DFT results

At the SevenNet-0 (machine-learned potential) level, Sc2AsSbO8 (Cmmm) shows a ΔH_f of -2.26 eV per atom.
At the PBE0 level, scheelite-type PbWO4 shows a ΔH_f of -1.90 eV per atom. Experimentally, it has a formation enthalpy of -1121 kJ/mol, or -1.937 eV/atom (298 K, Kubaschewski's thermochemical tables).
According to r²SCAN+U, a statistically disordered mixed crystal of CaMo0.25Fe0.75O3 (Pnma, No. 62) has a ΔH_f of -2.44 eV per atom.
According to r2SCAN meta-GGA, CoRu6Al (P4/mmm, No. 123) has a ΔH_f of 0.04 eV per atom.